Calculated properties

rhombohedral BaSiF6 (11-20)/hexagonal WSe2 (0001) heterostructure by r²SCAN+rVV10 with HSE06 band edges -> valence offset (film less substrate) -5.27 eV, conduction offset (film less substrate) 3.63 eV
Ba2CrO4 (space group Pnma) by r²SCAN+U (remark: elastically unstable) -> elastic constant (C11) 165 GPa, elastic constant (C12) 46.2 GPa, elastic constant (C13) 44.5 GPa, elastic constant (C22) 103 GPa, elastic constant (C23) 39.6 GPa, elastic constant (C33) 98.5 GPa
WC-type tantalum mononitride, n-type conduction by HSE06+SOC -> highest power factor over relaxation time (with a coefficient of at least 100 microvolt per K, 300 K) 8.7 ×10¹⁰ W/(m K² s)
SrLaMgTaO6 (space group F-43m) by r2SCAN -> gap slope with pressure 26.1 meV/GPa, calculated gap slope with log volume -4.19 eV, calculated least direct gap slope with log volume -4.29 eV, hydrostatic bulk modulus 161 GPa
Sr4LaAg5 (space group P4/mmm) by r2SCAN -> resistivity times mean free path along worst axis 18.1 ×10⁻¹⁶ Ω m²
Zr2Ti3Ni2 (space group C2/m), cobalt dopant on a nickel site (CoNi), 1 in 8 by PBEsol -> substitution energy -0.06 eV
K2Ce2VS6 (space group C2/m) by r²SCAN+rVV10 -> nearest neighbours (V–S) 2.53 Å, nearest neighbours (Ce–S) 2.73 Å, nearest neighbours (K–S) 3.15 Å
Cu3HfS4 (space group Amm2) by r2SCAN -> colour CIELAB (L*) 64, colour CIELAB (a*) -4, colour CIELAB (b*) -4, colour CIELAB (C*) 6
LaCu2Ga3 (space group P6/mmm) by AM05 -> formation energy -0.45 eV/atom
Ga3AsTe2Se (space group Cm) by r²SCAN+rVV10 -> mean Bader basin volume (Ga) 16.9 Å³, mean Bader basin volume (As) 29.0 Å³, mean Bader basin volume (Te) 37.8 Å³, mean Bader basin volume (Se) 34.5 Å³
Sr2CaGa (space group P4/mmm) by r2SCAN -> width of hyperbolic range 0.00 eV, mean interband ε2 from 800 to 2500 nm 36
Ag2PSe3 (space group P212121), N on Se's site, site 4a at 0.24 0.2 0.79, in the growth that favours it most by r²SCAN with HSE06 band edges (remark: further charges may be stable) -> formation energy with Fermi level at valence band top (charge 0) 2.77 eV, formation energy with Fermi level at valence band top (charge -1) 3.15 eV
CaMnO2 (space group Fd-3m) by r²SCAN+U -> mean Bader charge (Ca) 1.51 e, mean Bader charge (Mn) 1.47 e, mean Bader charge (O) -1.49 e
calcium pyrovanadate (space group C2/m) by GW (G₀W₀@PBEsol) -> calculated band gap 5.61 eV [expt.: Ca2V2O7 (P-1): band gap 2.67 eV (powder, UV-visible absorption edge)]
Hf2NiSi2(010) slab (space group C2/m), 5.8 Å film by HSEsol -> density of states within about 0.2 eV of the Fermi level 0.529 states/eV per atom
ZnSO4 (space group Pnma) by r2SCAN -> bulk over shear modulus 2.06, longitudinal sound speed 5.82 km/s, transverse sound speed 3.16 km/s, mean sound speed 3.52 km/s, Debye temperature 466 K, minimum lattice thermal conductivity 1.3 W/(m K)
Ti6NiP2 (space group P-62m) by r2SCAN -> unscreened plasma energy of free electrons 3.08 eV, least unscreened plasma energy over polarisations 1.95 eV, lowest plasmon 18.69 eV, plasmonic quality −ε1/ε2 at 633 nm 0.02, sunlight absorbed by an opaque piece 43 %, daylight through a 10 nm film 22 %
Ti2CN (space group R-3m) by r2SCAN -> mean energy of a set of vacancies 2.29 eV
CH10AlFN2O6P2 (space group Cmcm) by r²SCAN+rVV10 -> vibrational free energy (50 K) 196 meV/atom, vibrational free energy (100 K) 195 meV/atom, vibrational free energy (200 K) 191 meV/atom, vibrational free energy (298 K) 182 meV/atom, vibrational free energy (600 K) 133 meV/atom, vibrational free energy (1000 K) 30 meV/atom
NiN2Se2 (space group C2/m), n-type conduction by r²SCAN+SOC (remark: The undoped crystal's own electrons and holes change the coefficient by 10 μV/K or more up to 10²⁰ per cm³ at 300 K, up to 10²¹ at 600 K and up to 10²¹ at 900 K, and the second set's often at heavier doping and lower temperature too. Those values hang on the gap, and on giving electrons and holes the same relaxation time. r2SCAN usually makes a gap too narrow. HSE06 gives these bands a gap of 0.30 eV) -> Seebeck coefficient at 600 K (doping 1e+18 per cm³) -76 μV/K, Seebeck coefficient at 600 K (doping 1e+19 per cm³) -82 μV/K, Seebeck coefficient at 600 K (doping 1e+20 per cm³) -134 μV/K, Seebeck coefficient at 600 K (doping 1e+21 per cm³) -168 μV/K
NaCdInCl4 (space group P21/m) by r²SCAN+rVV10 -> energy above hull 100 meV/atom, cohesive energy 2.90 eV/atom, density 3.37 g/cm³
NaCd2GaO4 (space group I-42m), on the lattice of AgCd2GaO4 by PBEsol (remark: without LO-TO splitting) -> highest zone-center phonon 614 cm-1
MgCd2O3 (space group Cc) by r2SCAN -> strongest infrared line 360 cm-1, strongest infrared line's intensity 573 km/mol, total infrared intensity 3098 km/mol, highest polar longitudinal frequency 586 cm-1
Fm-3m HfN(100) on F-43m ZnSe(110) by r²SCAN+rVV10 -> shortest distance across 2.74 Å, interface dipole -2.34 eV
Pd25Ge9 (space group P-3) by r2SCAN -> electrons per atom (filled shells, Pd 4d) 9.3, band centre from the Fermi level (filled shells, Pd 4d) -3.02 eV, electrons per atom (filled shells, Ge 4s) 1.4, band centre from the Fermi level (filled shells, Ge 4s) -9.41 eV, electrons per atom (filled shells, Ge 4p) 2.7, band centre from the Fermi level (filled shells, Ge 4p) -4.29 eV
indium(III) oxide (space group Pbcn), +3% biaxial strain in the (001) plane by HSE06 -> calculated smallest direct gap 2.228 eV [expt.: unstrained In2O3 (cubic, Ia-3): band gap 2.8 eV]
BaCuZn2 (space group Cmcm), -0.75% uniaxial strain along [100] by PET-OMat-S (machine-learned potential) -> energy relative to the unstrained cell 0.173 meV/atom, uniaxial stress, positive in tension -0.314 GPa
Zr3Cu4Si6 (space group I4/mmm) by r2SCAN -> field gradient Vzz (Cu) -0.97 ×10²¹ V/m², field gradient's asymmetry (Cu) 0.19, quadrupole coupling size (Cu) 5.15 MHz, highest NQR line (Cu) 2.59 MHz
Ca2Cu3In (space group Fmmm) by r2SCAN -> formation energy -0.14 eV/atom
La2GeB2O8 (space group Pbcn) by r2SCAN -> formation energy -2.99 eV/atom
PtGa2SiS6 (space group C2/m) by r²SCAN+rVV10 -> magnetic moment 0.00 μB/atom
NaTlMgTiNbTe5 (space group Pm), double counting: fixed, bands: pbesol, kelvin: 600 by PBEsol+DMFT at 600 K with a fixed double counting -> magnetic ions' share of the states at the poorer edge of the gap by DMFT, taken as 0 if there is no gap or a wide band sets it 0.00 %